| compound | space group | system | functional | cell volume per atom [Å³/atom] | lab value |
|---|---|---|---|---|---|
| tetragonal intermetallic MnCo3 | I4/mmm, No. 139 | - | r2SCAN meta-GGA | 11.5 | - |
| orthorhombic intermetallic Fr4Pd | Cmcm, No. 63 | - | r2SCAN+rVV10 | 77.0 | - |
| rhombohedral cesium thallium chloride (CsTlCl2) | R-3m, No. 166 | - | r2SCAN+rVV10 | 36.5 | - |
| CaBeTeO5 | C2/c | - | r2SCAN meta-GGA | 11.3 | - |
| cubic titanium nitride (Ti32N33) | P-43m, No. 215 | ISPIN = 1 | r2SCAN meta-GGA | 9.5 | - |
| tetragonal tungsten molybdenum manganese boride (W2MoMn5B2) | P4/mbm, No. 127 | - | r2SCAN meta-GGA | 11.5 | - |
| rhombohedral magnesium tin tungsten oxide (MgSn2WO6) | R3, No. 146 | - | HSE06 hybrid DFT | 17.8 | - |
| Fe2Pd | Fd-3m | - | r2SCAN meta-GGA | 13.1 | - |
| Ba2Pd4In3Sn | P-4m2 | - | r2SCAN meta-GGA | 24.7 | - |
| SnTe2 | P63mc | - | r2SCAN+rVV10 | 31.8 | - |
| LaCuAl3 | I4mm | - | GGA-PBEsol | 19.2 | - |
| tetragonal intermetallic MoRu2Ni | P4/mmm, No. 123 | - | HSE06 hybrid DFT | 13.0 | - |
| Sr6Si2SO | C2/m | - | vdW-DF | 31.1 | - |
| enargite-type Cu3SbS4 | - | - | r2SCAN+rVV10 | 19.1 | Cu3SbS4 (I-42m): volume 19.49 Å³/atom (diffraction) |
| tetragonal intermetallic SrAg4 | I4/mmm, No. 139 | biaxial ε_∥ = +1.6%, (100) plane | AM05 | 22.6 | - |
| tetragonal intermetallic Hf5Hg | P4/mmm, No. 123 | - | TPSS | 21.6 | - |